Computed values

r2SCAN meta-GGA gives Al8 Ir2 Ti1 in Immm, #71 a C44 of 96.8 GPa, a C55 of 120 GPa and a C66 of 102 GPa.
r2SCAN meta-GGA predicts that copper indium sulfide (CuInS2) in R3m, #160 has a plasma frequency of 0.61 eV, an RMS Fermi velocity of 1.75 ×10⁵ m/s, a ρλ of 271 ×10⁻¹⁶ Ω m², a minimum plasma frequency of 0.46 eV, an ωp,max of 0.67 eV and a resistivity–mean free path product along the best axis of 218 ×10⁻¹⁶ Ω m².
r2SCAN+rVV10 predicts that Rb6 Sc1 Se4 in P63mc, #186 has a plasma frequency of 0.88 eV, an RMS Fermi velocity of 2.83 ×10⁵ m/s, a ρλ of 200 ×10⁻¹⁶ Ω m², a minimum plasma frequency of 0.15 eV, an ωp,max of 1.51 eV and a resistivity–mean free path product along the best axis of 70.1 ×10⁻¹⁶ Ω m².
r2SCAN+rVV10 with HSE06 band edges predicts that the cubic AlAs(110)/monoclinic ZrS3(001) interface has a barrier height for holes going from AlAs to ZrS3 of 0.18 eV and a barrier height for electrons going from ZrS3 to AlAs of 0.19 eV.
r2SCAN meta-GGA gives ordered Hg0.6Cd0.4Te in R-3m, #166 (remark: doubtful: the k-mesh, or the interpolation on it, may be too coarse) a mean density of states in a window of roughly ±0.2 eV centred on EF of 0.458 states/eV per atom.
HSE06 hybrid DFT gives O6 Ti1 W2 in P-6m2, #187 a mean density of states in a window of roughly ±0.2 eV centred on EF of 0.178 states/eV per atom.
GW (G0W0@r2SCAN) predicts that silver thiophosphate (Ag3PS4) in Pmn21, #31 ((100)-plane biaxial strain: -1%) has a calculated Eg of 2.24 eV. As measured, unstrained Ag3PS4 (Pmn21) has an optical gap of 2.43 eV (at room temperature, by diffuse reflectance).
r2SCAN meta-GGA predicts that Ga3 Ir2 Mg2 in C2/m, #12 has a C11 of 141 GPa, a C12 of 73.7 GPa, a C13 of 61.2 GPa, a C22 of 163 GPa, a C23 of 108 GPa and a C33 of 181 GPa.